r²SCAN+rVV10 predicts that GaBa3O (Pm-3m) has a formation energy relative to the convex hull of 22 meV per atom, a cohesive energy of the solid of 3.84 eV/atom, a DOS(E_F) of 0.70 per eV per atom, a bare linear specific-heat coefficient γ_b of 8.20 mJ/(mol K²) and a density of 5.25 g cm⁻³.
r²SCAN predicts that Pu2InBa3O9 (P-3m1) has a formation energy relative to the convex hull of 25 meV per atom, a cohesive energy of the solid of 5.70 eV/atom, a DOS(E_F) of 0.26 per eV per atom, a bare linear specific-heat coefficient γ_b of 9.0 mJ/(mol K²), a density of 7.98 g cm⁻³ and a DFT+SOC formation energy of -3.039 eV/atom.
r²SCAN+U gives ZnV3O7 (P-1) a Cv (T = 50 K) of 28 J/(mol K), a Cv (T = 100 K) of 74 J/(mol K), a Cv (T = 200 K) of 155 J/(mol K), a Cv (T = 298 K) of 202 J/(mol K), a Cv (T = 600 K) of 252 J/(mol K) and a Cv (T = 1000 K) of 266 J/(mol K).
r²SCAN+rVV10 predicts that GaMgLa2Se5 (Cmc21) has a formation energy relative to the convex hull of 96 meV per atom, a cohesive energy of the solid of 4.67 eV/atom, a DOS(E_F) of 0.22 per eV per atom, a bare linear specific-heat coefficient γ_b of 4.68 mJ/(mol K²) and a density of 5.77 g cm⁻³.
r²SCAN predicts that Sc5Gd3O12 (Ia-3d) has a Cv (T = 50 K) of 60 J/(mol K), a Cv (T = 100 K) of 166 J/(mol K), a Cv (T = 200 K) of 318 J/(mol K), a Cv (T = 298 K) of 392 J/(mol K), a Cv (T = 600 K) of 466 J/(mol K) and a Cv (T = 1000 K) of 486 J/(mol K).
r²SCAN predicts that Nb6RhGa (Pm-3) has a formation energy relative to the convex hull of 17 meV per atom, a cohesive energy of the solid of 6.15 eV/atom, a DOS(E_F) of 1.08 per eV per atom, a bare linear specific-heat coefficient γ_b of 20.32 mJ/(mol K²) and a density of 8.86 g cm⁻³.
PBEsol+DMFT gives TiW2Te6 (P-6m2) an electronic specific heat coefficient of 5.481 mJ/(mol K²).
PBEsol+DMFT gives TaTi2 (P6/mmm) an electronic specific heat coefficient of 11.106 mJ/(mol K²).
GGA-PBEsol gives Hf2SiGeO8 (I-4m2) a mean linear thermal expansivity at 300 K of 2.661 ×10⁻⁶ K⁻¹, a heat-capacity-weighted average of the mode Grüneisen parameters at 300 K of 0.677, a C_p at 300 K of 211.3 J/(mol K) and an absolute entropy at 298.15 K of 202.1 J/(mol K).
a learned potential, harmonic, on a structure that the potential relaxed and DFT didn't predicts that MgLa2GeO6 (R-3) has an edge ratio ν_high/ν_low of the lowest-lying vibrational band gap predicted by an ML potential (1 for a gapless spectrum) of 1.01, a vibrational zero-point energy calculated with a machine learning force field of 65.9 meV per atom and a vibrational entropy at 298 K by a learned potential of 195 J/(mol K).
r²SCAN gives La3Ag2Al (P4/mmm) a formation energy relative to the convex hull of 26 meV per atom, a cohesive energy of the solid of 3.83 eV/atom, a DOS(E_F) of 0.86 per eV per atom, a bare linear specific-heat coefficient γ_b of 12.18 mJ/(mol K²) and a density of 6.58 g cm⁻³.
r²SCAN predicts that Al2Sr2GeO7 (P21) has a Cv (T = 50 K) of 36 J/(mol K), a Cv (T = 100 K) of 95 J/(mol K), a Cv (T = 200 K) of 172 J/(mol K), a Cv (T = 298 K) of 217 J/(mol K), a Cv (T = 600 K) of 271 J/(mol K) and a Cv (T = 1000 K) of 288 J/(mol K).
r²SCAN predicts that BiRhSb (P21/c) has a formation energy relative to the convex hull of 0.0 meV per atom, a cohesive energy of the solid of 3.80 eV/atom, a DOS(E_F) of 0.09 per eV per atom, a bare linear specific-heat coefficient γ_b of 0.66 mJ/(mol K²), a density of 10.21 g cm⁻³ and a DFT+SOC formation energy of -0.340 eV/atom.
r²SCAN predicts that La2AuIn2 (C2/m) has a formation energy relative to the convex hull of 49 meV per atom, a cohesive energy of the solid of 3.96 eV/atom, a DOS(E_F) of 0.73 per eV per atom, a bare linear specific-heat coefficient γ_b of 8.55 mJ/(mol K²), a density of 8.17 g cm⁻³ and a DFT+SOC formation energy of -0.758 eV/atom.
PBEsol+DMFT gives CuAgSe2 (P21/c) an electronic specific heat coefficient of 3.216 mJ/(mol K²).
r²SCAN predicts that the compound FeZn13 has a volume change on formation from the elements of -1.12 %, a formation enthalpy of -12.77 kJ/mol, an energy with respect to the most stable combination of other phases of -12.7 kJ/mol, a Young's modulus of 89.7 GPa, an inverse volume compressibility of 87 GPa and an elastic shear modulus of 34 GPa.
PET-MAD, harmonic, on a structure that the potential relaxed and DFT didn't gives Sn2SiO6 (P21) an edge ratio ν_high/ν_low of the lowest-lying vibrational band gap predicted by an ML potential (1 for a gapless spectrum) of 1.09, a vibrational zero-point energy calculated with a machine learning force field of 82.2 meV per atom and a vibrational entropy at 298 K by a learned potential of 144.9 J/(mol K).
PBEsol+DMFT gives ZrMnSb (P4/nmm) an electronic specific heat coefficient of 6.351 mJ/(mol K²).
PBEsol+DMFT predicts that ZrNb2Pb3O9 (P-3m1) has an electronic specific heat coefficient of 16.08 mJ/(mol K²).
r²SCAN+rVV10 gives CdAg2SiTe2Se2 (C2) a lattice vibrational entropy at 50 K of 79.2 J/(mol K), a lattice vibrational entropy at 100 K of 161.6 J/(mol K), a lattice vibrational entropy at 200 K of 275.2 J/(mol K), a lattice vibrational entropy at 298 K of 349.6 J/(mol K), a lattice vibrational entropy at 600 K of 484.8 J/(mol K) and a lattice vibrational entropy at 1000 K of 585.6 J/(mol K).
r²SCAN+U predicts that potassium hexafluoronickelate(IV) (K2NiF6) (Fm-3m) has a lattice vibrational entropy at 50 K of 27.0 J/(mol K), a lattice vibrational entropy at 100 K of 80.1 J/(mol K), a lattice vibrational entropy at 200 K of 170.1 J/(mol K), a lattice vibrational entropy at 298 K of 238.5 J/(mol K), a lattice vibrational entropy at 600 K of 379.8 J/(mol K) and a lattice vibrational entropy at 1000 K of 490.5 J/(mol K).
r²SCAN gives KLaP2S6 (P21/c) a lattice vibrational entropy at 50 K of 34 J/(mol K), a lattice vibrational entropy at 100 K of 100 J/(mol K), a lattice vibrational entropy at 200 K of 212 J/(mol K), a lattice vibrational entropy at 298 K of 293 J/(mol K), a lattice vibrational entropy at 600 K of 453 J/(mol K) and a lattice vibrational entropy at 1000 K of 577 J/(mol K).
a learned potential, harmonic, on a structure that the potential relaxed and DFT didn't gives Ti2Tl2O7 (C2/m) an edge ratio ν_high/ν_low of the lowest-lying vibrational band gap predicted by an ML potential (1 for a gapless spectrum) of 1.06, a vibrational zero-point energy calculated with a machine learning force field of 63.3 meV per atom and a vibrational entropy at 298 K by a learned potential of 249 J/(mol K).
r²SCAN, harmonic, at constant volume gives Zr2AuC (P63/mmc) a harmonic heat capacity C_V at 298 K (r2SCAN) of 86.8 J/(mol K).
PBEsol+DMFT predicts that MoHfCN (P31m) has an electronic specific heat coefficient of 4.560 mJ/(mol K²).
PBEsol+DMFT gives AlPtNb (P-62m) an electronic specific heat coefficient of 7.869 mJ/(mol K²).
r²SCAN gives InSc5 (Amm2) a formation energy relative to the convex hull of 90 meV per atom, a cohesive energy of the solid of 3.92 eV/atom, a DOS(E_F) of 0.94 per eV per atom, a bare linear specific-heat coefficient γ_b of 13.26 mJ/(mol K²) and a density of 3.90 g cm⁻³.
r²SCAN predicts that Ga7Pd5Y (Imm2) has a formation energy relative to the convex hull of 81 meV per atom, a cohesive energy of the solid of 4.03 eV/atom, a DOS(E_F) of 0.33 per eV per atom, a bare linear specific-heat coefficient γ_b of 10.0 mJ/(mol K²) and a density of 8.68 g cm⁻³.
PBEsol+DMFT predicts that Mo2WTa3 (P4/mmm) has an electronic specific heat coefficient of 9.570 mJ/(mol K²).
r²SCAN predicts that InFe4Sb12 (Im-3) has a formation energy relative to the convex hull of 78 meV per atom, a cohesive energy of the solid of 2.99 eV/atom, a DOS(E_F) of 0.21 per eV per atom, a bare linear specific-heat coefficient γ_b of 8.3 mJ/(mol K²), a density of 7.56 g cm⁻³ and a DFT+SOC formation energy of 0.052 eV/atom.
r²SCAN predicts that TbNi12B6 (R-3m) has a formation energy relative to the convex hull of 0.0 meV per atom, a DOS(E_F) of 0.47 per eV per atom, a bare linear specific-heat coefficient γ_b of 21.1 mJ/(mol K²) and a density of 8.23 g cm⁻³.
r²SCAN predicts that Ni3In (Pmmn) has a formation energy relative to the convex hull of 70 meV per atom, a cohesive energy of the solid of 4.13 eV/atom, a DOS(E_F) of 0.87 per eV per atom, a bare linear specific-heat coefficient γ_b of 8.24 mJ/(mol K²) and a density of 9.54 g cm⁻³. Measurements on Ni3In (P63/mmc) find a Sommerfeld coefficient of 51.6 mJ/(mol K²) (with the phonons' share taken from Ni₃Sn, at a low temperature, from the heat capacity, on a sintered polycrystal).